First-principles data

With r²SCAN, we obtain for Ca2Au7In (space group P-4m2) (remark: elastically unstable) a density of 12.1 g/cm³. Calculations on the O-F pair (O(N)–F(O)) in sinoite (Si2N2O) with HSE yield a binding energy (positive if they attract) (F_O(+1) + O_N(+1) → F_O–O_N(+2)) of -0.60 eV, a binding energy (positive if they attract) (F_O(-1) + O_N(+1) → F_O–O_N(0)) of 1.99 eV and a binding energy (positive if they attract) (F_O(-1) + O_N(-1) → F_O–O_N(-2)) of 0.41 eV. In experiments on C4H10N2O4 (P212121), a = 5.593, b = 9.827, c = 11.808 Å (diffraction, on the paper's own axes). Calculations on C4H10N2O4 (space group P212121) (-1.5% biaxial strain parallel to (001)) with HSE06+D3 yield a lattice constant a of 5.515 Å, a lattice constant b of 9.383 Å, a lattice constant c of 11.88 Å, a density of 1.622 g/cm³, a mean distance to the nearest neighbour of 1.092 Å and a shortest distance from H to its first shell of neighbours of 0.976 Å. Calculations on In4WO5 (space group P21) with r²SCAN yield a volume of 16.8 Å³/atom. Calculations on Tb3CuAl3Ge2 (space group P-62m) with r²SCAN yield an interband ε2 (0.5 eV) of 32, an interband ε2 (0.75 eV) of 15, an interband ε2 (1 eV) of 16, an interband ε2 (1.25 eV) of 21, an interband ε2 (1.5 eV) of 35 and an interband ε2 (2 eV) of 25. Calculations on LuScTa2O8 (space group P2) (+0.75% biaxial strain parallel to (100)) with r2SCANh yield a computed smallest direct gap of 5.499 eV. Calculations on tetragonal In(101)/orthorhombic Ta5B6(111) with r2SCAN+rVV10 yield a work of separation of 2.41 J/m², a shortest distance across of 2.44 Å and a contact potential of -0.392 eV. Calculations on Fe8Co (space group I4/mmm) with r²SCAN yield a colour CIELAB (L*) of 78, a colour CIELAB (a*) of 0.00, a colour CIELAB (b*) of 2 and a colour CIELAB (C*) of 2. With HSE, we obtain for Mg2InCr3S8 (space group R-3m) an electronic permittivity of 6.29, a refractive index of 2.51, a birefringence of 0.097, a reflectance below the gap of 0.185 and an electronic polarisability of 42.1 Å³ per formula unit. With r2SCAN+rVV10, we obtain for C16H12BClN2 (space group P21) an electron mass (along a) of 1.9 m_e, an electron mass (along b) of 7.0 m_e and an electron mass (normal to the ab plane) of 19 m_e. Calculations on Ti2V4Zn3N3 (space group C2/c) with r²SCAN yield an electrons per atom (filled shells, Ti 3d) of 2.8, a band centre from the Fermi level (filled shells, Ti 3d) of -2.26 eV, an electrons per atom (filled shells, V 3d) of 3.9, a band centre from the Fermi level (filled shells, V 3d) of -2.49 eV, an electrons per atom (filled shells, Zn 3d) of 9.9 and a band centre from the Fermi level (filled shells, Zn 3d) of -7.30 eV. With EAM (force field), we obtain for Cu2Co2Al7 (space group C2/m) (remark: doubtful: it relaxed to a cell whose proportions differ from the given one's by over 8%) a bulk modulus of 81 GPa.